1. stannite-type ZnAg$_{2}$GeSe$_{4}$: PET-OMat-S (machine-learned potential) min. optical phonon freq. at Γ (imag. as negative) 37.20 cm⁻¹
2. trigonal GaIn$_{2}$N$_{3}$ [P$\bar{3}$m1], under an applied pressure of 10 GPa: DFT-PBEsol min. optical phonon freq. at Γ (imag. as negative) 118.8 cm⁻¹, isotropic average of the lattice thermal conductivity tensor at room temperature 8.707 W/mK, phonon thermal conductivity κ$_{ph}$ in the plane normal to c at room temperature 8.168 W/mK, c-axis phonon thermal conductivity κ$_{ph}$ at room temperature 9.784 W/mK, isotopically pure lattice thermal conductivity κ$_{pure}$ at room temperature, averaged over x, y and z 8.728 W/mK
3. tetragonal CuVTi$_{2}$ [P4$_{2}$/mmc], using the Ti$_{2}$VAu cell parameters: DFT-PBEsol min. optical phonon freq. at Γ (imag. as negative) 130.6 cm⁻¹
4. orthorhombic In$_{4}$N$_{3}$Sb [Pmm2]: DFT-r2SCAN min. optical phonon freq. at Γ (imag. as negative) 56.09 cm⁻¹
5. tetragonal AlAgCo$_{2}$ [P4/mmm]: DFT-HSE06 (remark: doubtful: it relaxed to a cell whose proportions differ from the given one's by over 8%) min. optical phonon freq. at Γ (imag. as negative) 130.7 cm⁻¹
6. AlB2-type Zn$_{2}$Sc, (0001) biaxial strain, ε$_{∥}$ = -3%, ε$_{⊥}$ = 0: DFT-r2SCAN min. optical phonon freq. at Γ (imag. as negative) 121.6 cm⁻¹
7. tetragonal Pd$_{2}$LaSr [P4/mmm]: WC min. optical phonon freq. at Γ (imag. as negative) 59.27 cm⁻¹
8. monoclinic Sn$_{2}$WZrS$_{8}$ [C2/m]: DFT-PBEsol min. optical phonon freq. at Γ (imag. as negative) -47.72 cm⁻¹
9. hexagonal ZrScN [P$\bar{6}$m2]: DFT-PBEsol min. optical phonon freq. at Γ (imag. as negative) 45.45 cm⁻¹
10. tetragonal NbZrGe$_{2}$Sb$_{2}$ [P4mm]: PET-MAD-S 1.6 (machine-learned potential) min. optical phonon freq. at Γ (imag. as negative) 103.1 cm⁻¹
11. orthorhombic TaCu$_{3}$S$_{2}$Te$_{2}$ [Cmm2], under an applied pressure of 4 GPa: DFT-r2SCAN min. optical phonon freq. at Γ (imag. as negative) 67.16 cm⁻¹, mean electronic dielectric constant ε$_{∞}$ 8.104, static refractive index n(0) averaged over directions 2.847
12. orthorhombic In$_{2}$Cs [Imma]: DFT-r2SCAN min. optical phonon freq. at Γ (imag. as negative) 31.96 cm⁻¹
13. tetragonal MgCs$_{2}$I$_{2}$Cl$_{2}$ [I4/mmm]: r2SCAN+D3(BJ)-ATM min. optical phonon freq. at Γ (imag. as negative) 37.84 cm⁻¹, mean electronic dielectric constant ε$_{∞}$ 3.032, static refractive index n(0) averaged over directions 1.741, double refraction (n$_{e}$ − n$_{o}$) 0.013
14. Ti10CdIn [C2/m], -2% uniaxial strain along [100]: DFT-PBEsol min. optical phonon freq. at Γ (imag. as negative) 73.77 cm⁻¹
15. cubic InAgSc$_{2}$ [Fm$\bar{3}$m]: SevenNet-0 (machine-learned potential) min. optical phonon freq. at Γ (imag. as negative) 77.40 cm⁻¹
16. orthorhombic AlGaB$_{2}$P$_{4}$ [Amm2], under biaxial strain of -1% in the (001) plane: PET-MAD-S 1.6 (machine-learned potential) min. optical phonon freq. at Γ (imag. as negative) 118.3 cm⁻¹
17. 4H-SnS$_{2}$, under an applied pressure of 4 GPa: rev-vdW-DF2 min. optical phonon freq. at Γ (imag. as negative) 43.87 cm⁻¹, isotropic average of the lattice thermal conductivity tensor at room temperature 10.82 W/mK, phonon thermal conductivity κ$_{ph}$ in the plane normal to c at room temperature 14.01 W/mK, c-axis phonon thermal conductivity κ$_{ph}$ at room temperature 4.433 W/mK, isotopically pure lattice thermal conductivity κ$_{pure}$ at room temperature, averaged over x, y and z 11.18 W/mK [measured: SnS2 (P-3m1): thermal conductivity 3.45 W/(m K) (nanostructure, 16 nm, in the basal plane, 295 K, microfabricated thermoelectric measurement platform)]
18. hexagonal BaNaAs [P6$_{3}$/mmc]: optPBE-vdW min. optical phonon freq. at Γ (imag. as negative) 64.70 cm⁻¹
19. monoclinic ordered GaP$_{0.8}$Sb$_{0.2}$ [Cm]: DFT-PBEsol min. optical phonon freq. at Γ (imag. as negative) 54.98 cm⁻¹
20. orthorhombic SnZrO$_{4}$ [Cmmm]: DFT-PBEsol min. optical phonon freq. at Γ (imag. as negative) 118.3 cm⁻¹, isotropic average of the lattice thermal conductivity tensor at room temperature 27.20 W/mK, isotopically pure lattice thermal conductivity κ$_{pure}$ at room temperature, averaged over x, y and z 27.94 W/mK
21. orthorhombic ordered Ge$_{0.75}$Si$_{0.25}$ [Pmma]: DFT-PBEsol min. optical phonon freq. at Γ (imag. as negative) 67.17 cm⁻¹
22. trigonal NiBa$_{2}$F$_{6}$ [P$\bar{3}$m1]: DFT-PBEsol min. optical phonon freq. at Γ (imag. as negative) 10.74 cm⁻¹
23. CrRh2 [Immm], on the lattice of MoRh2: MACE-MPA-0 (machine-learned potential) min. optical phonon freq. at Γ (imag. as negative) 83.10 cm⁻¹
24. trigonal HgCd$_{3}$STe$_{3}$ [P3m1]: PET-MAD-S 1.6 (machine-learned potential) min. optical phonon freq. at Γ (imag. as negative) 14.65 cm⁻¹
25. Pt3Au2Cu [P-3m1]: DFT-HSE06 min. optical phonon freq. at Γ (imag. as negative) 30.46 cm⁻¹
26. SrPd5 [P6/mmm]: DFT-r2SCAN min. optical phonon freq. at Γ (imag. as negative) 61.20 cm⁻¹
27. orthorhombic Sb$_{4}$Se$_{3}$ [Pnma], under an applied pressure of 2 GPa: rVV10 min. optical phonon freq. at Γ (imag. as negative) 20.87 cm⁻¹
28. trigonal Cd$_{3}$Hg$_{3}$SeTe$_{5}$ [P3m1]: DFT-PBEsol min. optical phonon freq. at Γ (imag. as negative) 15.79 cm⁻¹, phonon thermal conductivity κ$_{ph}$ in the plane normal to c at room temperature 1.380 W/mK
29. cubic TaInSr$_{2}$O$_{6}$ [Fm$\bar{3}$m], using the Sr$_{2}$FeTaO$_{6}$ cell parameters: DFT-r2SCAN min. optical phonon freq. at Γ (imag. as negative) -203.9 cm⁻¹
30. AgLiSe6Sr2Y2 [Amm2]: MACE-MPA-0 (machine-learned potential) min. optical phonon freq. at Γ (imag. as negative) 39.71 cm⁻¹
31. orthorhombic CGe$_{3}$Si$_{6}$ [Imm2]: DFT-r2SCAN min. optical phonon freq. at Γ (imag. as negative) 85.34 cm⁻¹
32. triclinic SnTiNb$_{2}$S$_{8}$ [P$\bar{1}$], uniaxially strained by +3% along [001], zero transverse strain: r2SCAN+D3(BJ) min. optical phonon freq. at Γ (imag. as negative) -70.21 cm⁻¹